Computed values

* Mo2P3 (P-6m2): r²SCAN+SOC formation energy -0.6 eV per atom
* Cu2Au8Ge (Immm): r²SCAN permittivity at 633 nm (ε1) -14, permittivity at 633 nm (ε2) 15
* NaCsSeO4 (I-4): PBEsol computed band gap 3.8 eV
* CsNbO3 (P4mm): HSE06 volume 18 Å³ per atom; vs lab value: CsNbO3 (P21/c): volume 18.67 Å³/atom (diffraction)